First-principles data

1. Cs₂RbAg₂Br₇ (I4/mmm): r²SCAN+rVV10 field gradient Vzz (Cs) -0.38 ×10²¹ V/m², field gradient's asymmetry (Cs) 0.00, quadrupole coupling size (Cs) 0.032 MHz, highest NQR line (Cs) 0.007 MHz, field gradient Vzz (Rb) -0.05 ×10²¹ V/m², field gradient's asymmetry (Rb) 0.00
2. BaZn(CN2)2 (Pbca): r2SCAN meta-GGA electron Frohlich coupling 3.35, electron polaron binding 148 meV, electron polaron mass 2.1 m_e, mean longitudinal polar phonon 42 meV
3. GeSi2As3 (C2/m), (20-1) surface, ending in As over 2 As, from the bulk band edges: HSE06 hybrid DFT surface electron affinity 3.89 eV
4. Hf₂RhNi (P4/mmm): DFT (PBEsol) volume 16.2 Å³/atom
5. RbHgTlTe (F4̄3m): r²SCAN+rVV10 distance to the next valence band 0.76 eV
6. Mg₂RhBi₂ (I4₁/amd): r²SCAN+rVV10 field gradient Vzz (Bi) -23.7 ×10²¹ V/m², field gradient's asymmetry (Bi) 0.04, quadrupole coupling size (Bi) 242 MHz, highest NQR line (Bi) 40.3 MHz
7. In₂GaCrBr₆ (R3̄): r²SCAN+U+rVV10 nearest neighbours (Cr–Br) 2.53 Å, nearest neighbours (Ga–Br) 2.90 Å, nearest neighbours (In–Br) 3.35 Å
8. InBiS₂ (C2/m), pressure: 4 GPa: DFT (PBEsol) longest distance from S to its first shell of neighbours 2.699 Å, change in volume -7.068 %
9. ZnAs (Cm): r2SCAN meta-GGA volume 20.6 Å³/atom; vs expt.: ZnAs (Pbca): volume 19.49 Å³/atom (300 K, diffraction)
10. In₂GeTe (I4̄2d): r²SCAN + spin-orbit coupling (remark: The undoped crystal's own electrons and holes change the coefficient by 10 μV/K or more up to 10¹⁸ per cm³ at 300 K, up to 10¹⁹ at 600 K and up to 10¹⁹ at 900 K, and the second set's often at heavier doping and lower temperature too. Those values, of which some even have their sign reversed, hang on the gap, and on giving electrons and holes the same relaxation time. r2SCAN usually makes a gap too narrow. HSE06 gives these bands a gap of 0.36 eV) undoped Seebeck coefficient (300 K) -165 μV/K, undoped Seebeck coefficient (600 K) -106 μV/K, undoped Seebeck coefficient (900 K) -86 μV/K
11. Sr₂FeAuS₄ (P4₂/mmc): r2SCAN meta-GGA net magnetic moment 0.00 μB/atom
12. CsCo₂S₂ (I4/mmm): r2SCAN meta-GGA wavelength (dip in reflectance) 670 nm, reflectance (dip in reflectance) 22 %
13. Pr₂Rh₃Ge₅ (Ibam): r2SCAN meta-GGA (remark: 4f levels left out) computed band gap 0.00 eV; vs expt.: band gap 0 eV (a metal, no gap)
14. SnSe₁₋ₓTeₓ (x = 0.5) (Pnma), randomly substituted solid solution: HSE06 hybrid DFT gaps to the conduction edge at other points (near k = (0, 0.32, 0)) 1.00 eV, gaps to the conduction edge at other points (near k = (0, 0.3, 0.24)) 1.09 eV, gaps to the conduction edge at other points (near k = (0, 0.22, 0)) 1.22 eV, gaps to the conduction edge at other points (near k = (0, 0.43, 0.1)) 1.26 eV
15. CuIn₂PSe₂ (I4̄m2): Boltzmann equation in r²SCAN+rVV10 share of the lattice thermal conductivity that is tunnelling between modes in r2SCAN with dispersion forces at 300 K 0.95 %, ratio of the best direction's lattice thermal conductivity to the worst's at 300 K by the Boltzmann equation in r2SCAN 1.35, lattice thermal conductivity in its worst direction at 300 K by the Boltzmann equation in r2SCAN 7.69 W/(m K), mean width of the phonons, as a share of their frequency, in r2SCAN with dispersion forces at 300 K 2.8 %, mean lattice thermal conductivity at 300 K by the Boltzmann equation in r2SCAN 9.46 W/(m K)
16. aragonite-type PbCO₃: r2SCAN meta-GGA highest phonon frequency 1508 cm-1, highest longitudinal phonon frequency at gamma 1508 cm-1, mean phonon frequency 486 cm-1, Debye temperature of the mean phonon frequency 932 K, widest phonon gap 409 cm-1, zero point energy 90.4 meV/atom
17. RuI₃Cl (Cmcm): r²SCAN+rVV10 computed least direct gap 0.37 eV, computed band gap with spin-orbit coupling 0.18 eV
18. K₂Fe₂O(C₂O₄)₂Cl₂·4H₂O (Fdd2): r²SCAN+U+rVV10 formation energy -1.36 eV/atom
19. ZrCo₂B₂ (I4/mmm): r2SCAN meta-GGA unscreened plasma energy of free electrons 5.81 eV, least unscreened plasma energy over polarisations 4.69 eV, lowest plasmon 19.69 eV, plasmonic quality −ε1/ε2 at 633 nm 0.06, sunlight absorbed by an opaque piece 41 %, daylight through a 10 nm film 23 %
20. Na₂LiAs₂ (C2/m): r2SCAN meta-GGA electrons per atom (filled shells, As 4s) 1.7, band centre from the Fermi level (filled shells, As 4s) -10.30 eV, electrons per atom (filled shells, As 4p) 4.1, band centre from the Fermi level (filled shells, As 4p) -2.19 eV
21. CeFe₂Si₂ (I4/mmm): HSE06 hybrid DFT computed band gap 0.00 eV
22. C₆H₁₆Br₂GeP₂ (C2/c): r²SCAN+rVV10 field gradient Vzz (Br) 20.4 ×10²¹ V/m², field gradient's asymmetry (Br) 0.05, quadrupole coupling size (Br) 153 MHz, highest NQR line (Br) 76.3 MHz
23. NiPuF₆ (R3̄): r²SCAN+U elastic constant (C15) -7.5 GPa
24. film of hexagonal PtSb (101̄1) on cubic TiN (100): r²SCAN+rVV10 work of separation 2.02 J/m², shortest distance across 2.05 Å, contact potential 2.15 eV
25. ordered Ge₀.₅Si₀.₅Se₂ (P4̄2m): r²SCAN+rVV10 computed least direct gap 0.23 eV
26. Mg₉Ge₅ (R3̄): HSE06 hybrid DFT computed least direct gap 0.70 eV, computed band gap with spin-orbit coupling 0.35 eV
27. Mn2TaGa (Fm-3m): r2SCAN meta-GGA interband ε2 (0.5 eV) 23, interband ε2 (0.75 eV) 23, interband ε2 (1 eV) 36, interband ε2 (1.25 eV) 34, interband ε2 (1.5 eV) 29, interband ε2 (2 eV) 18
28. FeAu₂InO₆ (C2/c): r²SCAN+U log moment slope with log volume 0.10, hydrostatic bulk modulus 156 GPa
29. Cs2TlIrBr6 (Fm-3m): r²SCAN + spin-orbit coupling r2SCAN gap with the coupling 1.38 eV
30. AgHgZnInSeS₃ (Pc): r2SCAN meta-GGA volume 24.4 Å³/atom
31. Nb4InC2S (P-6m2): r2SCAN meta-GGA electrons per atom (filled shells, Nb 4d) 4.1, band centre from the Fermi level (filled shells, Nb 4d) -3.63 eV, electrons per atom (filled shells, In 5s) 1.1, band centre from the Fermi level (filled shells, In 5s) -5.95 eV, electrons per atom (filled shells, In 5p) 2.1, band centre from the Fermi level (filled shells, In 5p) -3.17 eV
32. BaYAgTe₃ (Cmcm), evaluated at temperature T = 300 K: r²SCAN+rVV10 median free path (heat carriers) 22 nm, median speed (heat carriers) 1.7 km/s, median lifetime (heat carriers) 13 ps